Formula & Space group & Case & Theory & Result & observed \\
\hline
TcIrLi4O6 & C2 & - & r²SCAN & main component Vzz of the EFG tensor at Tc 6.03 ×10²¹ V/m²; asymmetry parameter of the electric field gradient at Tc 0.91; magnitude of e²qQ/h at the Tc site 18.8 MHz; maximum technetium nuclear quadrupole resonance (NQR) frequency 2.91 MHz & - \\
SrCu2B2O6 & I-42m & - & r2SCAN and HSE06 & frequency of the most intense IR-active phonon 1332 cm-1; integrated molar absorption coefficient of the strongest IR band 3527 km/mol; IR intensity summed over all modes 7100 km/mol; highest LO frequency of the IR-active modes 1424 cm-1 & - \\
N2H8SnP4O13 & P-1 & - & r2SCAN+rVV10 & main component Vzz of the EFG tensor at Sn 4.84 ×10²¹ V/m²; asymmetry parameter of the electric field gradient at Sn 0.21 & - \\
TlBa2O7H7 & C2/c & - & r²SCAN & heat of formation -1.55 eV atom⁻¹ & - \\
Ag7Si & Fm-3m & - & vdW-DF-cx & average volume per atom 16.7 Å3/atom & - \\
Nb3TiS5Se3 & P3m1 & - & GGA-PBEsol & average DOS within approximately ±0.4 eV of the Fermi level 0.509 states/eV per atom & - \\
PbSb2O6-type SrSb2O6 & P-31m & T = 600 K & r²SCAN & median heat-carrier MFP 16 nm; median group velocity of heat-carrying phonons 2.7 km/s; median τ of heat-carrying phonons 6.0 ps & - \\
CuHo2SrO5 & Pnma & - & r2SCAN+U & avg. spin mag. moment per Cu (own + induced) 1 μB & - \\
beta-CsSb & - & - & r2SCAN+rVV10 & average volume per atom 45.4 Å3/atom & volume = 45.71 Å³/atom (diffraction) \\
BiSbO4 & I41/amd & - & PET-MAD-S 1.6 (machine-learned potential) & average volume per atom 15.9 Å3/atom & BiSbO4 (C2/c): volume = 12.86 Å³/atom (293 K, diffraction) \\
beta-Ga2O3 & - & defect pair of the O self-interstitial and H in an interstitial position & HSE & total magnetization for charge state q = +2 1 μB; total magnetization for charge state q = +1 0 μB; total magnetization for charge state q = -1 0 μB & - \\
C12H20MnN6O8S2 & C2/m & - & r2SCAN+rVV10 & μ_Mn 4.21 μB & - \\
FeRbS2 & C2/c & - & r2SCAN+rVV10 & u_rms(Rb) along a at 298 K 0.149 Å; u_rms(Rb) along b at 298 K 0.152 Å; square root of the c-axis mean-square displacement (MSD) of Rb at 298 K 0.151 Å; u_rms(Fe) along a at 298 K 0.118 Å; u_rms(Fe) along b at 298 K 0.129 Å; square root of the c-axis mean-square displacement (MSD) of Fe at 298 K 0.096 Å & - \\
PtRhNb2 & I4/mmm & - & r²SCAN & shear modulus G 99.2 GPa; modulus of elasticity in tension 262 GPa; lateral contraction ratio ν 0.32; mass density 12.7 g/cm3; bulk modulus B 243 GPa; universal anisotropy index A^U 2.0 & - \\
Ba2SeS & R-3m & Se self-interstitial & r2SCAN+rVV10 with HSE06 band edges & charge-state transition level (0/+2) referenced to the VBM 0.64 eV; charge-state transition level (0/+2) under the CBM 2.27 eV & - \\
Li3CmSb2 & P-3m1 & - & r²SCAN & heat of formation -0.93 eV atom⁻¹ & - \\